First-principles data

[PBEsol] Hf2NbCN2 (space group P-3m1, No. 164): ρ = 11.93 g/cm3, mean distance to the closest neighbouring atom = 2.243 Å, cell parameter a = 3.187 Å, c lattice constant = 7.757 Å, average nearest-neighbor distance at the 6-coordinate Nb site = 2.229 Å
[r2SCAN+D3(BJ)] SiH (space group P-3m1, No. 164), sheet, 5 layers: cleavage energy Ecl = 0.18 J/m^2
[r2SCAN+rVV10] Cu2HgSiTe4 (space group Pmm2, No. 25): ΔHf = -0.08 eV/atom
[r2SCAN+rVV10] LiBePdBr5 (space group Pm): static εr = 6.0
[r2SCAN] MnTe (space group F-43m): largest site-resolved magnetic moment = 4.36 Bohr magnetons, spontaneous magnetization = 0.00 T, lowest energy among non-FM spin configurations, referenced to FM = -100 meV per magnetic atom; vs measured: MnTe (NiAs type, P63/mmc): ordered moment 5 μB (for Mn)
[r2SCAN+U, harmonic] Li4WO5 (space group Cc): softest zone-centre optic mode frequency (r²SCAN+U, negative when imaginary) = 78 1/cm, highest zone-centre mode frequency from r²SCAN+U, neglecting LO–TO splitting = 845 1/cm, lowest phonon frequency at cell-doubling wave vectors (r2SCAN+U, negative if imaginary) = 48 1/cm, imaginary soft-mode frequency from r2SCAN with a Hubbard U correction (most negative value, 0 if none) = 0 1/cm, maximum phonon frequency (r2SCAN+U) = 861 1/cm, ⟨ωph⟩ (r2SCAN+U) = 396 1/cm
[PBEsol] Au3Cu (space group Pm-3m): cell parameter a = 3.975 Å, ρ = 17.30 g/cm3, mean distance to the closest neighbouring atom = 2.811 Å; vs measured: a = 4.088 Å (diffraction)
[PBEsol] BaMg2Sb2 (space group P-3m1): ρ = 4.507 g/cm3, mean distance to the closest neighbouring atom = 3.008 Å, cell parameter a = 4.761 Å, c lattice constant = 8.060 Å, average nearest-neighbor distance at the 4-coordinate Sb site = 2.893 Å; vs measured: density 4.47 g/cm³ (Al2CaSi2 type, X-ray density), a = 4.768, c = 8.129 Å (polycrystal, powder X-ray diffraction)
[r2SCAN] Cr6ZnAs6Te (space group R3m, No. 160): ρ = 6.24 g/cm3, cohesive energy (E_coh) = 3.36 eV/atom, electronic density of states at the Fermi level N(EF) = 0.317 per eV per atom
[our DFT code (r2SCAN)] 26% GaAs-alloyed GaP:Be (N_Be = 10^17.18 cm⁻³, T_growth = 900 °C, anion share = 0.15): log10 of the hole concentration in cm⁻³ = 17.15, acceptor energy level = 0.0343 eV, solute supersaturation Δμ = -1.08 eV
[r2SCAN] MnO (space group I-4m2, No. 119): mean atomic volume = 12.8 A^3/atom; vs measured: MnO (Fm-3m): volume 10.97 Å³/atom (diffraction)
[VASP (PBE+U)] impurity atom of carbon in the Al30Ga6N36 lattice: energy of the defect level above the VB edge = 1.578 eV, classical barrier for hole capture = 0.647 eV, rate coefficient for radiative electron capture = 0.442 10⁻¹³ cm³/s
[r2SCAN] SrGeN2 (space group C2/c): ρ = 4.82 g/cm3, cohesive energy (E_coh) = 4.46 eV/atom
[r2SCAN] NiAs-type MgS (space group P63/mmc): net magnetization = 0.00 μ_B/atom
[HSE06] MgGa2Te4 (space group I-42m): computed electronic band gap = 1.35 eV
[DD-r2SCANH with spin-orbit coupling] Na5Tl2Cl7 (space group Cmmm, No. 65): computed electronic band gap = 3.86 eV
[LDA (VWN)] rock salt YS (space group Fm-3m, No. 225), at 1.5 GPa: electronic density of states near the Fermi level (within about 0.2 eV) = 0.431 states/eV per atom, mean Fermi velocity ⟨vF⟩ = 9.147 10⁵ m/s
[PBEsol] In2Mn2O7 (space group Fd-3m), neutral Mn-on-In antisite, 44-atom cell, from the pure elements (remark: doubtful): energy of formation = 0.76 eV
[PBE] (210)-oriented LaCu surface (space group Pm-3m, No. 221) (remark: perhaps lowered by a distortion): E_surf = 0.88 J/m^2
[r2SCAN+rVV10] MgMn2Ga2Ge (space group P4/nmm, No. 129): ρ = 5.84 g/cm3, cohesive energy (E_coh) = 3.36 eV/atom, electronic density of states at the Fermi level N(EF) = 0.329 per eV per atom
[PET-OMAD-S (machine-learned potential)] Ga2PN (space group P-4m2): mean atomic volume = 15.4 A^3/atom
[PET-OMAD-S (machine-learned potential)] L21 TiCu2In: B0 = 125 GPa
[WC] zinc-blende ZnSe (space group F-43m), -2% uniaxial strain along [001]: average electron effective mass = 0.09 m_0; vs measured: unstrained ZnSe (F-43m): electron mass 0.1451 m_e (polaron mass, cyclotron resonance)
[r2SCAN] Ir4SnB2 (space group I4/mcm, No. 140): ΔHf = -0.05 eV/atom